DFT results

crystal & space group & system & method & remark & result & measured \\
\hline
tetragonal CaAl$_{4}$ & I4/mmm & - & r2SCAN & - & average interband ε₂ between 800 and 2500 nm 20 & - \\
NbC(001) (rock salt type) with an Al(111) overlayer & - & - & r2SCAN+rVV10 & this method failed its lab check & work of separation (WoS) 1.69 J/m2; work of adhesion W$_{ad}$ (at most 2γ_metal) 1.69 J/m2; Young–Dupré contact angle 50 deg & - \\
C1b MnNiSb & - & recoil-free γ-ray resonance absorption by antimony-121 & r2SCAN & - & δ$_{IS}$ (Sb, rel. to InSb) 1.97 mm/s; Sb quadrupole interaction eQV_zz 0.00 mm/s & - \\
tetragonal Cu$_{2}$HgS & I-42d & - & r2SCAN & - & avg. Bader vol. (Cu) 15.5 Å³; avg. Bader vol. (Hg) 31.8 Å³; avg. Bader vol. (S) 22.6 Å³ & - \\
orthorhombic Na$_{2}$Zn$_{2}$Si$_{2}$O$_{7}$ & Ama2 & n-type carriers & r2SCAN + SOC & - & Seebeck coefficient S at T = 600 K and doping concentration 1e+18 cm⁻³ -482 μV K⁻¹; Seebeck coefficient S at T = 600 K and doping concentration 1e+19 cm⁻³ -287 μV K⁻¹; Seebeck coefficient S at T = 600 K and doping concentration 1e+20 cm⁻³ -118 μV K⁻¹ & - \\
monoclinic Rb$_{2}$SnZn$_{2}$Te$_{4}$ & C2/m & - & PBEsol & doubtful & average high-frequency dielectric constant 8.724; direction-averaged n(0) 2.954 & - \\
monoclinic Th$_{3}$Mo$_{2}$N$_{7}$ & Pm & - & r2SCAN & - & volume 14.5 Å³ per atom & - \\
triclinic C$_{24}$H$_{42}$Br$_{2}$N$_{2}$S$_{2}$Si$_{2}$ & P-1 & - & r2SCAN+rVV10 & - & C 2p orbital occupancy per atom 3.1; normalized first moment of the occupied C 2p projected density of states about the VBM -4.42 eV; S 3p orbital occupancy per atom 3.7; normalized first moment of the occupied S 3p projected density of states about the VBM -3.66 eV; Br 4p orbital occupancy per atom 5.0; normalized first moment of the occupied Br 4p projected density of states about the VBM -2.74 eV & - \\
tetragonal Ti$_{2}$Ag & I4/mmm & +1.5% [100] uniaxial strain & PBEsol & - & calculated bandgap energy 0.00 eV & - \\
VReNbS6 & Cm & - & rev-vdW-DF2 & - & enthalpy of formation -1.03 eV atom⁻¹ & - \\
monoclinic molybdenum diphosphide & C2/m & - & r2SCAN & - & theoretical density 5.970 g cm⁻³; mean NN distance 2.391 Å; a-axis length 8.478 Å; lattice parameter b 3.170 Å; c 7.491 Å; lattice angle β of the conventional cell 119.2 deg & c = 7.472 Å (X-ray diffraction, on the paper's own axes) \\
MnPt9Au2 & P4/mmm & +0.75% biaxial strain in the (100) plane & OFR2 & - & average DOS within approximately ±0.4 eV of the Fermi level 0.932 states/eV per atom; spin polarization ratio near the Fermi energy 5.88 %; highest spin magnetic moment among all atomic sites 3.840 μB & - \\